First-principles data

| Formula | Symmetry | System | Theory | Remark | Result | experiment |
|---|---|---|---|---|---|---|
| ZnHfN2 | No. 156 | - | HSE06 hybrid DFT | - | average volume per atom 12.1 Å³/atom | - |
| Mg3ZnO4 | I4/mmm | - | r2SCAN meta-GGA | - | calculated density 4.46 g/cm^3; energy relative to competing phases 22 meV per atom; cohesive energy Ec 4.86 eV atom⁻¹ | - |
| Li3Nd2ErSe2S4 | No. 164 | - | r2SCAN meta-GGA | - | shear modulus G 26 GPa; modulus of elasticity 65 GPa | - |
| 2H-SnS2 | P-3m1 | -1% biaxial strain in the (0001) plane | PBE+D3(BJ) | - | bulk elastic modulus 38 GPa | unstrained SnS2 (P-3m1): bulk modulus = 27.9 GPa |
| boron nitride (BN) | No. 42 | -3% equibiaxial strain in (010) | DFT-LDA | - | average volume per atom 8.2 Å³/atom | unstrained BN (F-43m): volume = 5.91 Å³/atom (diffraction) |
| Ta3MoC2 | No. 156 | - | PET-MAD-S 1.6 (machine-learned potential) | - | lowest zone-center optical phonon frequency (negative if imaginary) 49.87 cm^-1 | - |
| CaSnN2 | No. 166 | - | DFT (PBEsol) | doubtful: the gap is so narrow that the bands may be inverted | directional harmonic mean hole mass ⟨1/mh*⟩⁻¹ 0.784 m0 | - |
| Sr3PbN | Pm-3m | wavelength: 633, thickness: 10 | DFT (PBE) | - | plasma energy (minimum over polarisation directions) 2.36 eV; width of the transparency window above the lowest plasmon 0.00 eV; R at 633 nm 21 %; LSPR quality factor −ε′/ε″ (λ = 633 nm) 0.00; color coordinate L* 61; colour coordinate a* -4 | - |
| hcp magnesium | - | - | DFT (PBEsol) | - | calculated density 1.792 g/cm^3; average nearest-neighbour interatomic distance 3.163 Å; unit-cell parameter a 3.177 Å; c-axis length 5.155 Å; average Mg-site bond length (12 nearest neighbors) 3.170 Å | density = 1.74 g/cm³ (hex), a = 3.209, c = 5.211 Å (hcp) |
| ferroelectric LiNbO3 | R3c | at 8 GPa | DFT (PBE) | - | electron band mass 1.13 m0 | - |
| Tl2Zn3Ga4S12 | No. 82 | - | r2SCAN+rVV10 | - | ΔHf -0.72 eV atom⁻¹ | - |
| In4SnSe4 | No. 205 | - | r2SCAN+rVV10 | - | net spin moment 0.00 μ_B/atom | - |
| titanium diantimonide (TiSb2) | No. 140 | +1.5% equibiaxial strain in (001) | rev-vdW-DF2 | - | E_strain 5.278 meV per atom; average in-plane stress (σxx + σyy)/2 (tensile > 0) 2.559 GPa | - |
| V2F5 | C2/c | - | r2SCAN+rVV10 | - | maximum local magnetic moment 1.92 μ_B; lowest energy among non-FM spin configurations, referenced to FM 6.9 meV per magnetic atom | - |
| Rb2MnH5 | No. 123 | - | r2SCAN meta-GGA | - | maximum local magnetic moment 2.87 μ_B; volume magnetization μ0M 0.00 T; lowest energy among non-FM spin configurations, referenced to FM -83 meV per magnetic atom | - |
| CeZnF6 | Fm-3m | - | r2SCAN+U | - | calculated density 3.64 g/cm^3 | - |
| K4Os2TaNbO12 | I41/amd | - | r2SCAN+rVV10 | - | calculated density 6.84 g/cm^3; energy relative to competing phases -7 meV per atom; cohesive energy Ec 5.73 eV atom⁻¹ | - |
| sinoite (disilicon dinitride oxide) | - | pressurized to 3 GPa | DFT-LDA | - | theoretical energy gap 5.23 eV | - |
| RuOs3Al8 | No. 71 | - | PET-OMAD-S (machine-learned potential) | - | S-wave velocity of the polycrystalline material 3.593 km s⁻¹; θD from the mean sound velocity 494.9 K | - |
| potassium thioantimonate (K3SbS4) | No. 217 | - | DFT (PBE) | - | calculated density 2.51 g/cm^3; cohesive energy Ec 3.09 eV atom⁻¹ | - |
| Cs2Pd2CrS4 | No. 63 | - | DFT (PBE) | - | calculated density 4.32 g/cm^3; energy relative to competing phases 24 meV per atom; cohesive energy Ec 3.59 eV atom⁻¹ | - |
| bismuth niobate (BiNbO4) | No. 36 | - | r2SCAN+rVV10 | - | calculated density 7.44 g/cm^3; energy relative to competing phases 23 meV per atom; cohesive energy Ec 5.78 eV atom⁻¹ | BiNbO4 (phase not stated): density = 7.297 g/cm³ (from XRD lattice parameters) |
| cadmium hydroxyfluoride (Cd(OH)F) | No. 19 | - | the Wannier-Mott model (on r2SCAN's masses and permittivity) | - | Wannier-Mott exciton radius 4.3 Å; Wannier–Mott exciton Rydberg energy Ry* 0.573 eV | - |
| Ge2N2O | No. 36 | (010) slab, 8.8 Å thick | HSE06@PBE | - | theoretical energy gap 2.79 eV | - |
| KLuO2 | No. 166 | - | r2SCAN meta-GGA | - | average volume per atom 15.3 Å³/atom | - |
| SrNiP | No. 194 | - | r2SCAN meta-GGA | - | net spin moment 0.00 μ_B/atom | - |
| Th4As3PTe4 | I-42m | - | SevenNet-l3i5 (machine-learned potential) | doubtful: the cell and its end members may not have kept one structure | mixing enthalpy with respect to P4/nmm ThAsTe and P4/nmm ThPTe -2.258 meV per atom | - |
| Nb4CuSn2B | I4/mcm | - | r2SCAN meta-GGA | - | average volume per atom 16.7 Å³/atom | - |
| NaCl-type zinc selenide | - | - | r2SCAN meta-GGA | - | average vF 4.548 10⁵ m/s; E − EZB 321.7 meV per atom | - |
| K5BiMoO4 | No. 4 | - | r2SCAN meta-GGA | - | net spin moment 0.00 μ_B/atom | - |
| La3Si3F2 | No. 63 | - | DFT (PBEsol) | - | transport spin polarization (negative if minority spins dominate) 10 %; plasma frequency anisotropy ωp,mid/ωp,min 4.3 | - |
| TaNbMo2 | P4/mmm | - | DFT (PBEsol) | - | average volume per atom 16.3 Å³/atom | - |